{"compound": "SrMg₂VF₈", "space_group": "Cmmm", "method": "r²SCAN+U", "convex hull distance ΔE_hull [meV/atom]": 86, "density [g cm⁻³]": 3.56}
{"compound": "Ba₅LaPt₄", "space_group": "C2/m", "method": "r²SCAN", "DOS at EF [per eV per atom]": 0.51}
{"compound": "BePd₂", "space_group": "I4/mmm", "method": "HSE06", "DOS within ~0.2 eV of EF [states/eV per atom]": 0.230, "Fermi-surface average of vF [10⁵ m/s]": 10.85}
{"compound": "Ta₂IrGa₃", "space_group": "P6₃/mmc", "method": "GAM", "DOS within ~0.4 eV of EF [states/eV per atom]": 0.504}
{"compound": "La3SiTe2", "space_group": "C2/c", "system": "(131) surface", "method": "r²SCAN+rVV10", "surface energy σ [J m-2]": 0.67}
{"compound": "C₂₀H₂₄Cd₂Cl₄N₂O₄", "space_group": "P1̄", "method": "r²SCAN+rVV10 shifted to the HSE06 gap", "lowest photon energy with direct absorption coefficient α_dir ≥ 1 μm⁻¹ [eV]": 2.92, "calculated absorption onset relative to the band gap [eV]": 0.02, "lowest photon energy with direct absorption coefficient α_dir ≥ 10 μm⁻¹ [eV]": 2.94, "direct contribution to the absorption coefficient at 589 nm [per μm]": 0.00, "limiting efficiency of a 0.5-micrometre-thick solar cell based on the direct absorption spectrum [%]": 2.9}
{"compound": "Cu2HgSnSe3Te", "space_group": "Cm", "system": "-1% biaxial strain in the (010) plane", "method": "r²SCAN", "lowest zone-center optical phonon frequency (negative if imaginary) [cm-1]": 32.60}
{"compound": "A15 V₃Au", "space_group": "Pm3̄n", "system": "+1.5% (111) biaxial strain, out-of-plane dimension fixed", "method": "optB88-vdW", "calculated bandgap energy [eV]": 0.00, "observed": "unstrained V3Au (A15, Pm-3n): band gap 0 eV (a metal, no gap)"}
{"compound": "Cu₂ZrSiS₅", "space_group": "C2", "system": "substitutional phosphorus on the sulfur site (P_{S})", "method": "the study of a defect in DD-RSH-CAM (with r²SCAN's lattice and size correction)", "donor level below the CBM (DD-RSH-CAM) [eV]": 1.33, "acceptor charge transition level (CTL) of the defect above EV in DD-RSH-CAM [eV]": 1.26, "distance of the deepest charge transition level from the closer band edge, calculated with DD-RSH-CAM [eV]": 1.04}
{"compound": "Zn₉O₈(OH)F", "space_group": "Cm", "method": "HSE06+D3", "formation energy per atom [eV per atom]": -1.53}
{"compound": "CaGaSn", "space_group": "P6₃/mmc", "system": "mobile electrons", "method": "HSE06 + spin-orbit coupling", "(PF/τ)_max (600 K) [×10¹⁰ W/(m K² s)]": 13, "(PF/τ)_max (900 K) [×10¹⁰ W/(m K² s)]": 27}
{"compound": "YAB (YAl3(BO3)4)", "space_group": "R32", "method": "GW (G₀W₀@r²SCAN)", "calculated direct gap Eg^dir [eV]": 8.95, "Z_VBM": 0.81, "CBM quasiparticle weight Z": 0.85, "calculated band-gap energy (incl. SOC) [eV]": 8.91, "calculated minimum direct band gap with spin-orbit coupling [eV]": 8.94, "observed": "optical gap 7.5 eV (ultraviolet transmission cutoff)"}
{"compound": "orthorhombic germanium(II) sulfide", "method": "LDA", "remark": "doubtful: it relaxed to a cell whose proportions differ from the given one's by over 8%", "formation energy per atom [eV per atom]": -0.38, "observed": "formation enthalpy -69 kJ/mol (298 K)"}
{"compound": "V₂AlC(0001) [P6₃/mmc] on WSe₂(0001) [P6₃/mmc]", "method": "r²SCAN+rVV10", "remark": "this method failed a lab check: work of separation", "work of separation (WoS) [J m-2]": 1.51}
{"compound": "Na₂Ce₃Br₈", "space_group": "P1", "method": "r²SCAN+U", "NV (300 K) [cm^-3]": 3e+20, "energy offset ΔE to the next same-spin valence band [eV]": 0.10}
{"compound": "ZnBe₄Te₅", "space_group": "I4̄", "method": "r²SCAN+rVV10", "shear modulus of elasticity [GPa]": 39, "tensile modulus [GPa]": 95}
{"compound": "F-43m AlP(110) on P213 ZrOS(110)", "method": "r²SCAN+rVV10 with HSE06 band edges", "VBO (AlP relative to ZrOS) [eV]": 1.26, "CBO (AlP relative to ZrOS) [eV]": 0.0441}
{"compound": "Y₂RhSbO₇", "space_group": "Imma", "system": "for T = 300 K", "method": "r²SCAN", "lattice thermal conductivity κL of an individual 100 nm crystallite along the a axis [W/m-K]": 4.1, "κL along b in a single 100 nm grain [W/m-K]": 4.7, "single-grain lattice thermal conductivity κl (c axis, 100 nm grain) [W/m-K]": 4.2}
{"compound": "Sr₂Cu₃Ga₅", "space_group": "Ibam", "method": "r²SCAN", "PDOS(EF) of strontium 4d orbitals per eV per atom of Sr": 0.43, "PDOS(EF) of copper 3d orbitals per eV per atom of Cu": 0.10, "PDOS(EF) of gallium 4s orbitals per eV per atom of Ga": 0.043, "PDOS(EF) of gallium 4p orbitals per eV per atom of Ga": 0.41}
{"compound": "hcp aluminium", "space_group": "P6₃/mmc", "method": "r²SCAN", "SC transition temperature (mu star = 0.10) [K]": 1.7, "SC transition temperature (mu star = 0.16) [K]": 0.31}
{"compound": "HfOsCoGa", "space_group": "F-43m", "method": "r²SCAN", "lowest zone-center optical phonon frequency (negative if imaginary) [cm-1]": 184.1}
{"compound": "P63/mmc TiSe(10-10) on Fd-3m Si(111)", "method": "r²SCAN+rVV10 with HSE06 band edges", "remark": "this method failed a lab check: a barrier's change between two metals on one substrate", "electron injection barrier [eV]": 0.62, "hole injection barrier [eV]": 0.50}
{"compound": "TlSrF₅", "space_group": "C2/c", "method": "r²SCAN", "hole effective mass at 17° from [101̄] [m_0]": 2.8, "hole effective mass at 3° from [101] [m_0]": 20, "m*h,b [m_0]": 30}
{"compound": "La3B2N3", "space_group": "P2/m", "method": "r²SCAN", "average Bader charge of La [e]": 1.74, "average Bader charge of B [e]": 0.39, "average Bader charge of N [e]": -2.00}